Computed values

NaTiF4 (Pbcn) by r²SCAN+U => mean atomic volume 13 Å³/atom [expt.: volume 13.21 Å³/atom (diffraction)]
Li3Pt (Pm-3m) by r²SCAN => D_calc 6.52 g/cc, signed distance to the hull of all other phases (positive above) 77 meV per atom, crystal binding energy relative to isolated atoms 2.96 eV atom⁻¹, N(E_F) 0.31 per eV per atom
ZnTe grown in a hydrogen ambient (10^0 bar, 1000 °C, anion share 1) with Li at a doping level of 10^20.6 cm⁻³ and given a post-growth anneal at 600 °C by VASP (PBEsol) => log10 of the p-type carrier density in 1/cm³ 20.34, acceptor ionization energy 0.0447 eV, base-10 logarithm of the compensating charge per cubic centimeter 19.33, log₁₀ solid solubility (cm⁻³) 21.12, supersaturation (μ − μ_sat) -0.0998 eV
RaMgCl4 (I41/a) by HSE06 => calculated direct band gap 6.51 eV
ScAu2Al (Fm-3m) by r²SCAN => ω_ln 4.6 meV, clean-limit London penetration depth (r2SCAN) 49 nm, r2SCAN superconducting coherence length in the clean limit 72 nm, spread of SC gap Δ(k) over the FS, r2SCAN 44 %, r2SCAN-calculated λ × mean-squared phonon energy 124 meV²
TlFeF4 (P4/mmm) by r²SCAN => D_calc 5.82 g/cc, signed distance to the hull of all other phases (positive above) 23 meV per atom, crystal binding energy relative to isolated atoms 4.12 eV atom⁻¹
SrZn2As2 (P-3m1) by PBE => calculated minimum direct energy gap 0.248 eV
hexagonal diamond Si by PBEsol => bulk modulus B_0 94 GPa [expt.: Si (Fd-3m): bulk modulus 97.7 GPa]
ordered AlP0.5Sb0.5 (P-4m2), at a pressure of 2 GPa by PET-OMAD-S+D3(BJ) (machine-learned potential) => average lattice thermal conductivity at 300 K 27.06 W/(m·K), lattice thermal conductivity perpendicular to the c axis at 300 K 28.94 W/(m·K), phonon thermal conductivity along the c-axis at 300 K 23.30 W/(m·K), average κ_L at 300 K (isotopically pure) 27.49 W/(m·K)
scacchite (MnCl2), double counting: following, kelvin: 600 by PBEsol+DMFT at 600 K, paramagnetic => paramagnetic bandgap E_g calculated with DMFT 5.3 eV, largest long-lived local moment along one axis in paramagnetic DMFT 4.9 μB, largest unscreened (instantaneous) local moment along one axis within DMFT 4.88 μB
Cs2HgNiCl6 (I4/mmm) by r²SCAN+rVV10 => formation energy -1.5 eV atom⁻¹
NaLiAu (Pnma) by PBE => calculated electronic band gap 0.0 eV
MnFe2O2F4 (Pnnm) by r²SCAN+U+rVV10 => net magnetic moment μ 0.0 μB/atom
CoAs (Pnma), As-site Sn, site fraction 1/16 by PBE (remark: doubtful: the average over energy may be far from the value at the Fermi level itself, and can even change the other way) => spin polarization near E_F 7.88 %
NaRh2P2 (I4/mmm) by r²SCAN, for the best-conducting or the mean polarisation => lowest plasmon energy (best-conducting or mean polarization) 19.61 eV
Rb3Pd2Sc3Se10 (Cm) by HSE06 => calculated electronic band gap 0.8 eV
MgSiS4 (C2/m) by r²SCAN+rVV10 => net magnetic moment μ 0.0 μB/atom
KFeO2 (P6322) by r²SCAN+U => formation energy -1.7 eV atom⁻¹ [expt.: KFeO2 (Pbca): formation enthalpy -691 kJ/mol (298 K, thermochemical tables)]
(10-13)-oriented LiRaPt2Al2 surface (P63/mmc) by r²SCAN+rVV10 => E_surf 1.1 J/m²
CaHg5 (F-43m), on the lattice of CaGa5 by PBE+D4 => calculated electronic band gap 0.0 eV [expt.: unstrained CaHg5 (phase not stated): band gap 0 eV (a metal, no gap)]
BaLu3ZrN5 (P21/m) by HSE06 => calculated electronic band gap 0.5 eV
NiTe (P63/mmc), same cell size and shape as PdTe by PBE => electronic DOS in a window of about ±0.2 eV centered on the Fermi energy 0.790 states/eV per atom, average Fermi velocity 3.990 10⁵ m/s, highest spin magnetic moment among all atomic sites 0.000 μB
Ga5AlP6 (Cm), (001) plane strained biaxially by +3% by HSE06@PBE => calculated minimum direct energy gap 1.843 eV
ordered Ge0.75Si0.25 (P-4m2) by GFN1-xTB (tight binding) => mean atomic volume 24 Å³/atom
wurtzite ZnS, at a pressure of 5 GPa by HSE06@PBE => calculated electronic band gap 3.8 eV [expt.: ZnS (2H, P63mc) at ambient pressure: band gap 3.91 eV (2 K, gap at Gamma)]
ordered Mg0.5Zn0.5O (Pmmn), (010) plane strained biaxially by +2% by PBEsol => wavenumber of the lowest-lying optical phonon at the Brillouin zone centre (negative if imaginary) 114.3 1/cm, mean high-frequency relative permittivity 4.169
rutile TiO2 (P42/mnm) by vdW-DF3-opt2 => D_calc 4.23 g/cc, signed distance to the hull of all other phases (positive above) 9 meV per atom [expt.: density 4.2 g/cm³ (rutile, specific gravity)]
rutile SnO2 (P42/mnm), under biaxial strain of +1.5% in the (001) plane, other dimensions fixed by PBEsol => m_h* (harmonic average over directions) 1.462 m₀, energy difference ΔE with respect to the unstrained lattice 5.972 meV per atom, mean in-plane normal stress in the tension-positive convention 5.275 GPa
Fe5Co2P (I4/mmm) by r²SCAN => D_calc 7.76 g/cc, signed distance to the hull of all other phases (positive above) 141 meV per atom, crystal binding energy relative to isolated atoms 4.62 eV atom⁻¹, N(E_F) 0.49 per eV per atom
LiSrAuSnP (P3m1) by r²SCAN => net magnetic moment μ 0.0 μB/atom
ordered Hf0.5Zr0.5C (I41/amd) by PET-MAD-S 1.6 (machine-learned potential) => mean atomic volume 13 Å³/atom
B20 CoSi (P213) by PBE (remark: doubtful: it includes the strain energy of another functional's geometry) => formation energy -0.6 eV atom⁻¹ [expt.: formation enthalpy -100 kJ/mol (298 K)]